crystal & symmetry & system & experiment & theory & remark & result \\
\hline
Rh2CoSn & I4/mmm & - & - & DFT-r2SCAN & - & per-atom electron population of the occupied Sn(5p) states 2.7; centre of gravity of the occupied Sn 5p states with respect to the Fermi energy -4.59 eV \\
Y-Hf-Pt compound YHfPt₂ & No. 11 & - & - & DFT-r2SCAN & - & average Bader charge of Y 1.78 e; average Bader charge of Hf 1.77 e; average Bader charge of Pt -1.77 e \\
Ru-In compound RuIn₃ & No. 136 & - & - & DFT-r2SCAN & - & average Bader charge of Ru -0.85 e; average Bader charge of In 0.28 e \\
Ca₂Mn₂As₂N & No. 139 & - & - & DFT-r2SCAN & - & DOS(EF) 0.22 per eV per atom \\
HfTiAuN (hafnium titanium gold nitride) & No. 63 & - & - & DFT-r2SCAN & - & shear modulus 87.0 GPa; Young's modulus 227 GPa; Poisson coefficient 0.31; mass per unit volume 12.6 g/cm³; K 194 GPa; universal anisotropy 0.95 \\
calcium dihydrogen diphosphate (CaH₂P₂O₇) & No. 15 & - & - & DFT-r2SCAN & - & Bader volume averaged over Ca sites 12.2 Å3; Bader volume averaged over H sites 1.3 Å3; Bader volume averaged over P sites 2.9 Å3; Bader volume averaged over O sites 17.5 Å3 \\
manganese(II) telluride (MnTe) & No. 194 & - & MnTe (Fm-3m): volume = 26.73 Å³/atom (diffraction) & DFT-PBEsol & doubtful & mean atomic volume 21 Å³/atom \\
K₂SrPbBr₆ (potassium strontium lead bromide) & No. 14 & - & - & r2SCAN+rVV10 & - & formation energy from the elements -1.8 eV atom⁻¹ \\
Ti5Te4 & I4/m & - & - & DFT-r2SCAN & - & shear modulus 28 GPa; Young's modulus 69 GPa \\
BaLa₂TiN₄ (barium lanthanum titanium nitride) & No. 63 & - & - & DFT-r2SCAN & - & hole effective mass along a 1.4 m₀; hole mass parallel to the c-axis 5.9 m₀; mh* (∥ b) 20 m₀ \\
MoIr3 & P63/mmc & -1.5% uniaxial strain along [1-100] & unstrained MoIr3 (P63/mmc): volume = 14.29 Å³/atom (diffraction) & DFT-HSE06 & - & mean atomic volume 14 Å³/atom \\
Si₂Se & No. 63 & - & - & r2SCAN+rVV10 & - & elastic stiffness constant C44 29.2 GPa; elastic stiffness constant C55 23.5 GPa; elastic stiffness constant C66 12.4 GPa \\
CeMg2Si2-type BaPd₂As₂ & - & - & - & DFT-r2SCAN & - & temperature coefficient of resistivity at 300 K 0.35 % per K; 77 K resistivity 5.6 uOhm cm; 8 nm wire resistivity at 300 K along the best of three axes 37 uOhm cm; current-weighted electron mean free path at 300 K 8.9 nm; Drude relaxation time at 300 K 9.9 fs; electronic thermal conductivity LσT at 300 K (Wiedemann–Franz) 27 W/m·K \\
SrNb₂O₄ (strontium niobium oxide) & No. 57 & oxygen vacancy, 4d site at (0.49, 0.65, 0.25), at the chemical potential limit giving the lowest defect formation energy & - & r2SCAN with HSE06 band edges & - & formation energy E_f of the defect with charge 0 for a Fermi level at the top of the valence band 1.12 eV; formation energy E_f of the defect with charge -1 for a Fermi level at the top of the valence band 2.49 eV; formation energy E_f of the defect with charge -2 for a Fermi level at the top of the valence band 4.37 eV \\
C6H6N4 & P21/c & - & - & r2SCAN+rVV10 shifted to the HSE06 gap & - & index of refraction at 589 nm for light polarized 21° from the c-axis 1.52; nb(589 nm) 1.94; RI at 589 nm (vibration direction 42° from a) 2.00 \\
Sr₃CoRuO₆ (strontium cobalt ruthenium oxide) & No. 15 & (001)-oriented surface, outermost layer O, subsurface SrCo, from the bulk band edges & - & r2SCAN+U & - & E_vac − E_CBM 2.6 eV \\